Experimental results

[measured] Y2Mn2O7 (Fd-3m, Z = 8, powder): unit cell volume = 970.6 Å³
[measured] La (Fm-3m, 4 atoms per cell, X-ray powder diffraction): unit cell volume = 149.2 Å³
[measured] NbCr2 (MgZn2 type, P63/mmc, Z = 4): unit cell volume = 170 Å³
[measured] Ge2Sb2Te5 (alloy, P-3m1, Z = 1, X-ray diffraction): unit cell volume = 262.2 Å³
[measured] CaV3O7 (Pnma, 44 atoms per cell, 200 K, diffraction): unit cell volume = 571.9 Å³
[measured] Ba2NiWO6 (Fm-3m, Z = 4, diffraction): unit cell volume = 524.8 Å³
[measured] Zn3P2H10C4N10O8 (C2/c, 148 atoms per cell, 296 K, diffraction): unit cell volume = 1469 Å³
[measured] AlNi3 (Pm-3m, 4 atoms per cell, property table): unit cell volume = 45.5 Å³
[measured] LaSn3 (Pm-3m, 4 atoms per cell, polycrystal, powder X-ray diffraction): unit cell volume = 109.1 Å³
[measured] ZnSiAs2 (chalcopyrite, I-42d, 16 atoms per cell, 298 K): unit cell volume = 342.1 Å³
[measured] DyGeAu (P63mc, 6 atoms per cell, diffraction): unit cell volume = 122.8 Å³
[measured] VI2 (CdI2 type, P-3m1, Z = 1): unit cell volume = 96.31 Å³
[measured] RuO2 (tetragonal, P42/mnm, 6 atoms per cell): unit cell volume = 62.65 Å³
[measured] InMnO3 (hexagonal, P63cm, 30 atoms per cell): unit cell volume = 345 Å³
[measured] InNi3 (P63/mmc, Z = 2): unit cell volume = 104.2 Å³
[measured] TaSi2 (CrSi2 type, P6222, Z = 3): unit cell volume = 129.7 Å³
[measured] Zn2SiO4 (R-3, hexagonal axes, Z = 18, diffraction): unit cell volume = 1565 Å³
[measured] RbZnBP2O8 (P-1, 26 atoms per cell, diffraction): unit cell volume = 353.4 Å³
[measured] H2C3Br (Pbca, Z = 16, 100 K, diffraction): unit cell volume = 1343 Å³
[measured] Cs3TlF6 (I4/mmm, Z = 2, diffraction): unit cell volume = 444.4 Å³
[measured] CaCrO4 (chromatite, zircon type, I41/amd, Z = 4): unit cell volume = 329.9 Å³
[measured] Zn2(VO)(PO4)2 (I4cm, Z = 4, powder X-ray diffraction): unit cell volume = 719.6 Å³
[measured] C6H8AuN3 (C2/m, Z = 4, 100 K, diffraction): unit cell volume = 754.6 Å³
[measured] Mg2Ge (Fm-3m, 12 atoms per cell, 300 K): unit cell volume = 259.7 Å³
[measured] C7H11ClN2O2S (P-1, 48 atoms per cell, 100 K, diffraction): unit cell volume = 489.2 Å³
[measured] ThFeAsN (ZrCuSiAs-type (1111) tetragonal, P4/nmm, Z = 2, 300 K, powder XRD): unit cell volume = 138.9 Å³
[measured] H11PbC6Br3N2 (P212121, 92 atoms per cell, 273 K, diffraction): unit cell volume = 1239 Å³
[measured] ErV2Al20 (CeCr2Al20-type cubic, Fd-3m, 184 atoms per cell, 293 K, powder XRD): unit cell volume = 3060 Å³
[measured] Os2Sc (C14, P63/mmc, 12 atoms per cell): unit cell volume = 197.1 Å³
[measured] TbAl3 (BaPb3 type, R-3m, hexagonal axes, Z = 9): unit cell volume = 699.4 Å³
[measured] Cs2HgB9Se9 (P-1, 42 atoms per cell, diffraction): unit cell volume = 1033 Å³
[measured] Pr2MoC2 (P42/mnm, Z = 4, diffraction): unit cell volume = 348.9 Å³